Task: estimate the r²SCAN result for Ba4CdIn (P4/mmm, #123).
Answer: Js 0.012 T and spin polarization at the Fermi level -3 %

Q: What does rMS-RPBEl give for LaNi4Zn2 (I4/mmm)?
A: The mean density of states in a window of roughly ±0.2 eV centred on EF is 0.728 states/eV per atom.

Q: What does GGA-PBEsol give for VW3CN3 (P-6m2, #187)?
A: The bulk modulus B is 393 GPa.

Q: What does r2SCAN+rVV10 give for LaCoSi (P4/nmm, #129)?
A: The elastic tensor component C11 is 152 GPa, the elastic tensor component C12 is 25.8 GPa, the elastic tensor component C13 is 40.4 GPa, the elastic tensor component C33 is 55.1 GPa, the elastic tensor component C44 is 23.3 GPa and the elastic tensor component C66 is 81.3 GPa.

Task: estimate the r²SCAN result for Tb5S7 (C2/m).
Answer: mean Bader basin volume V_Bader of Tb 16.3 Å3 and mean Bader basin volume V_Bader of S 27.9 Å3

Q: What does rev-vdW-DF2 give for ZrTiSeTe3 (Pm, #6)?
A: The mean density of states in a window of roughly ±0.4 eV centred on EF is 0.446 states/eV per atom.

Task: estimate the r2SCAN+rVV10 with HSE06 band edges result for a vertical magnesium chloride/tungsten ditelluride heterostructure of monolayers (remark: this method failed a lab check: barrier for holes).
Answer: Ev(bottom layer) - Ev(top layer) 4.53 eV

Q: What does r²SCAN give for Ca2Ni12P7 (P-6, #174)?
A: The superconducting pairing gap is 0.21 meV, the spread in the pairing gap Δ is 23 %, the London penetration length is 96 nm, the coherence length ξ is 130 nm, the phonon-enhanced Sommerfeld coefficient is 53 mJ/(K² mol of formula units) and the spin-summed density of states at the Fermi energy is 0.71 per eV per atom.

Task: estimate the r2SCAN+rVV10 result for Hg(IO3)2 (P21/c, #14).
Answer: formation enthalpy -0.38 eV/atom

Task: estimate the mBJ result for Ga3PSb2 (Pmm2, #25).
Answer: calculated direct gap Eg,dir 0.686 eV

Task: estimate the r²SCAN result for BaMg4Sn3 (P4/mmm).
Answer: solar absorptance αs (opaque) 51 %, light transmittance τv of a 10 nm layer 15 %, hyperbolic window width 0.00 eV and mean imaginary dielectric constant ε₂ due to interband transitions at wavelengths of 800 to 2500 nm 6.3

Task: estimate the GGA-PBEsol result for Lu (P63/mmc) (+1% biaxial strain in the (11-20) plane).
Answer: atomic volume 27.9 Å^3/atom
Experiment gives unstrained Lu (P63/mmc) a volume of 29.50 Å³/atom (diffraction).

Q: What does r2SCAN+rVV10 give for P21/m MoTe2(001) on P3121 BeF2(10-11)?
A: The shortest interatomic distance across the interface is 3.09 Å and the interfacial dipole shift is -0.58 eV.

Task: estimate the r²SCAN result for the (10-11) surface of LaVGe3 (P63/mmc) (ending in 2 Ge over V).
Answer: WF 4.73 eV

Q: What does GGA-PBEsol give for Al5As2Sb3 (R-3m, #166) (-3% biaxial strain in the (11-20) plane)?
A: The lowest Γ-point phonon frequency excluding acoustic modes (imaginary reported as negative) is 49.18 1/cm.

Task: estimate the r²SCAN result for Ta60Hf35N5 glass (at.%) (remark: a learned potential made the glass; some cells are partly ordered).
Answer: specific heat capacity in the harmonic approximation at 500 K 0.143 J/(g K) and specific heat capacity in the harmonic approximation at 600 K 0.143 J/(g K)

Task: estimate the r²SCAN result for SrAl2As2O7 (R32, #155).
Answer: shear elastic modulus 27.5 GPa, elastic modulus 73.3 GPa, Poisson's ratio σ 0.33, D_calc 3.63 g cm⁻³, bulk modulus B 70.3 GPa and universal elastic anisotropy (AU) 1.5

Task: estimate the HSE06+SOC result for free carriers (electrons) in YAlC (Cmcm, #63).
Answer: 300 K Seebeck coefficient when doped to 1e+18 carriers per cubic centimeter -9 μV K⁻¹, 300 K Seebeck coefficient when doped to 1e+19 carriers per cubic centimeter -9 μV K⁻¹, 300 K Seebeck coefficient when doped to 1e+20 carriers per cubic centimeter -8 μV K⁻¹ and 300 K Seebeck coefficient when doped to 1e+21 carriers per cubic centimeter -5 μV K⁻¹

Q: What does r²SCAN give for Co5Ga3 (Cmmm, #65)?
A: The perceptual lightness L* is 76, the redness (a*) is 2, the CIELAB b* is 5 and the CIE 1976 a,b chroma is 6.

Task: estimate the r²SCAN result for Ca2Zn2Al3 (C2/m).
Answer: atomic volume 20.6 Å^3/atom

Q: What does r²SCAN give for B4P3Sb (Amm2, #38) (-0.75% uniaxial strain along [100])?
A: The distance from boron to the furthest atom in its first coordination sphere is 2.188 Å and the average strain perpendicular to the loading direction is 0.089 %.

Task: estimate the r²SCAN result for a neutral Ga vacancy in FeGaGe (Fddd) (Ga-rich).
Answer: E_form 1.39 eV

Task: estimate the r²SCAN result for Zn5Se4Te (I-4m2) (+1% biaxial strain in the (100) plane).
Answer: lowest Γ-point phonon frequency excluding acoustic modes (imaginary reported as negative) 48.39 1/cm

Task: estimate the r2SCAN with HSE06 band edges result for largely disordered LuPt on top of alumina (remark: a learned potential made the glass; doubtful).
Answer: p-SBH 4.963 eV

Q: What does DFT-LDA give for ZrTiTe4 (P2/m, #10)?
A: The atomic volume is 27.0 Å^3/atom.

Q: What does r²SCAN give for ZrIr2 (I41/amd, #141)?
A: The plasma frequency ωp is 4.87 eV, the root-mean-square Fermi velocity is 5.37 ×10⁵ m/s, the interconnect figure of merit ρλ is 11.5 ×10⁻¹⁶ Ω m², the minimum plasma frequency is 2.79 eV, the highest plasma frequency ωp in any direction is 5.63 eV and the ρλ product along the best axis is 8.59 ×10⁻¹⁶ Ω m².

Q: What does r²SCAN give for CoPdAs6 (C2/m, #12)?
A: The calculated Eg is 0.00 eV.

Task: estimate the r²SCAN result for NaBaYWO6 (F-43m).
Answer: conduction-band effective mass 0.70 mₑ

Q: What does r²SCAN give for Mg3Fe12Ni8B6 (Fm-3m, #225)?
A: The formation enthalpy is -0.16 eV/atom.

Task: estimate the r2SCAN+U+rVV10 result for FeO (C2/c, #15).
Answer: shear elastic modulus 63 GPa and elastic modulus 169 GPa
Experiment gives FeO (cubic, Fm-3m) a shear modulus of 46.8 GPa (single crystal, isotropic average from single-crystal constants, nonstoichiometric wüstite, zero-pressure value of linear fit, GHz ultrasonic interferometry).

Q: What does r²SCAN give for a Zr2Ga contact to aluminum arsenide (001)?
A: The specific interfacial energy is 0.20 J/m².

Q: What does r²SCAN give for Sc6B (P-31m, #162)?
A: The net magnetization is 0.00 μB per atom.